W3Ru4SnB2 (P4/mbm) was studied in DFT (PBE), where its shear modulus equals 98 GPa and its Young's modulus equals 263 GPa.
Within r2SCAN meta-GGA, Nb3VS6 (niobium vanadium sulfide) (P6_322) is found to have an energy of formation of -1.41 eV/atom.
Within r²SCAN+rVV10, Bi2LaO4Cl (P4/mmm) is found to have a density of 7.76 g/cm³, an energy above competing phases of -45 meV/atom and a cohesive energy of 5.00 eV/atom.
LiInI (Cmcm) was studied in r²SCAN+rVV10, where its density equals 4.82 g/cm³, its cohesive energy equals 2.73 eV/atom and its states at Fermi level equals 0.19 per eV per atom.
B20 ruthenium monosilicide was studied in r²SCAN+rVV10, where its shear modulus equals 117 GPa and its Young's modulus equals 300 GPa.
Within r2SCAN meta-GGA, Co2BaGeSi (I4mm) is found to have a calculated band gap of 0.00 eV.
Within r2SCAN meta-GGA, AuCeNS (P4/nmm) (non-spin-polarized) is found to have a volume of 17.7 Å³/atom.
VOF2 (Cc) was studied in r2SCAN meta-GGA, where its volume equals 12.6 Å³/atom.
ScInN2 (scandium indium nitride) (P-4m2) was studied in DFT-LDA, where its elastic constant C13 equals 130.4 GPa, its elastic constant C33 equals 175.4 GPa, its elastic constant C44 equals 61.47 GPa, its Poisson's ratio (Hill average) equals 0.363, its longitudinal speed of sound in a polycrystal equals 6.266 km/s and its transverse speed of sound in a polycrystal equals 2.907 km/s.
Within r²SCAN, of the electrons alone, at long wavelengths, 2H-cadmium iodide is found to have a birefringence of 0.180 and a refractive index of 2.202. Experimentally, CdI2 (phase not stated) has a size of the birefringence of 0.2 (single crystal, at 650 nm, approximate, uniaxial negative) and a refractive index of 2.7 (at 600 nm).
GaGeS3 (R-3) was studied in r²SCAN+rVV10, where its energy of formation equals -0.50 eV/atom.
Within optB88-vdW, a neutral Se monovacancy (site 2 of 4) in InGa3Se4 (indium gallium selenide) (P3m1) (32-atom cell, chemical potentials of the pure elements) (remark: doubtful: it includes the strain energy of another functional's geometry) is found to have a defect formation energy of 2.82 eV.
TlCrS2 (thallium chromium sulfide) (R-3m) was studied in HSE06 hybrid DFT, where its energy of formation equals -0.80 eV/atom.
Within DFT (PBEsol), rutile germania (P4_2/mnm) is found to have an elastic constant C33 of 534.3 GPa, an elastic constant C44 of 140.9 GPa, a Poisson's ratio (Hill average) of 0.260, a longitudinal speed of sound in a polycrystal of 8.112 km/s, a transverse speed of sound in a polycrystal of 4.623 km/s and an elastic Debye temperature of 723.8 K. As measured, it has a C33 of 599.4 GPa (single crystal, ultrasonics), a C44 of 161.5 GPa (rutile structure, 298 K), a Poisson's ratio of 0.26 (tetragonal, isotropic average), a longitudinal speed of sound of 8.56 km/s (rutile, 293 K, Hill average of single-crystal elastic constants, ultrasonic pulse), a transverse speed of sound of 4.85 km/s (rutile, polycrystal) and a Debye temperature of 870 K (tetragonal).
Within r2SCAN meta-GGA, MgLi2SiS4 (I-42m) is found to have a depth of absorption at 30.4 nm by TDDFT of 450.0 nm, a depth of absorption at 58.4 nm by TDDFT of 24.6 nm, a reflectance at 30.4 nm by TDDFT of 0.14 %, a reflectance at 58.4 nm by TDDFT of 6.4 % and a depth of absorption at 30.4 nm over that at 58.4 nm of 18.3.
Within r2SCAN meta-GGA, Ca2(CN2)I2 (C2/m) is found to have an electronic permittivity of 3.45.
Within PBEsol+DMFT at 600 K with a fixed double counting, paramagnetic, Ta3Fe5B2 (tantalum iron boride) (P4/mbm) (double counting: fixed, kelvin: 600) is found to have a paramagnet's gap by DMFT of 0.0 eV, a mass enhancement by DMFT of 1.4, an electronic heat capacity coefficient γ by DMFT, per formula unit of 16.9 mJ/(mol K²), a paramagnet's largest lasting local moment along one axis by DMFT of 0.2 μB and a largest instantaneous local moment along one axis by DMFT of 1.70 μB.
The (10-10) surface plane of AgTiGe (silver titanium germanide) (P-62m) (11.7 Å thin film) was studied in DFT (PBE), where its mean distance to the nearest neighbour equals 2.609 Å, its distance between the film's outermost nuclei equals 9.948 Å and its shortest distance between two atoms equals 2.522 Å.
Ti2N (dititanium nitride) (Pnma) was studied in r2SCAN meta-GGA, where its energy of formation equals -1.44 eV/atom. In the lab, Ti2N (P42/mnm) shows a formation enthalpy of -397.4 kJ/mol (handbook value quoted as experimental).
Within r2SCAN meta-GGA, BaPd2Si (barium palladium silicide) (Pmmn) is found to have a density of 6.86 g/cm³, an energy above competing phases of 8 meV/atom, a cohesive energy of 4.47 eV/atom and a states at Fermi level of 0.37 per eV per atom.
PbCu2Sc2O5 (C2/m) was studied in r²SCAN+rVV10, where its net moment equals 0.00 μB/atom.
aluminum-doped 4H-SiC with a doping concentration of 10^17.7 cm⁻³, grown at 1800 °C, an anion share of 1 and a hydrogen pressure of 10^−1 bar was studied in VASP (PBEsol with hybrid band edges) (remark: hydrogen from H2 or its compound with the anion, whichever gives it the lower chemical potential), where its log10 of the holes per cm³ equals 15.69, its log10 of the compensating charge per cm³ equals 13.77, its log10 of the solubility per cm³ equals 19.81 and its supersaturation equals -1.46 eV.
LaBiMn2O6 (lanthanum bismuth manganese oxide) (R3) was studied in PBE0, where its volume equals 12.1 Å³/atom.
Within r²SCAN+U, MnAs (manganese arsenide) (P6_3/mmc) is found to have a largest atomic moment of 4.18 μB, a magnetisation of 1.24 T, a size of the spin polarisation at Fermi level of 91 % and a lead of parallel spins over the best other order of 131.9 meV per magnetic atom. In the lab, it shows an ordered moment of 3.4 μB (NiAs type, for Mn) and a saturation magnetisation of 1.09 T (0 K).
Within r2SCAN meta-GGA, LaAg4F12 (lanthanum silver fluoride) (Im-3) is found to have a density of 4.54 g/cm³, an energy above competing phases of 80 meV/atom, a cohesive energy of 3.49 eV/atom and a states at Fermi level of 0.41 per eV per atom.
BaAg2CuTe3 (barium silver copper telluride) (P2_1/m) was studied in r2SCAN meta-GGA, where its density equals 6.87 g/cm³, its cohesive energy equals 3.26 eV/atom and its states at Fermi level equals 0.074 per eV per atom.
zinc-blende ZnS (F-43m) was studied in LAK, where its volume equals 20.4 Å³/atom. As measured, ZnS (F-43m) has a volume of 19.09 Å³/atom (diffraction).
Mn4K2GeSe3 (Amm2) was studied in r²SCAN+rVV10, where its density equals 4.24 g/cm³ and its cohesive energy equals 3.60 eV/atom.
CaBiI3 (calcium bismuth iodide) (C2/m) was studied in r²SCAN+rVV10, where its net moment equals 0.00 μB/atom.
La2Ir3Ge5 (lanthanum iridium germanide) (Ibam) was studied in r2SCAN meta-GGA, where its volume equals 18.9 Å³/atom.
Within r²SCAN+U, Tl2NiMnO6 (thallium nickel manganese oxide) (R3) is found to have an energy of formation of -1.23 eV/atom.
the Nb-Ti-Mo compound NbTiMo2 (Cmmm) was studied in PET-OMat-S (machine-learned potential), where its energy of formation equals -0.06 eV/atom.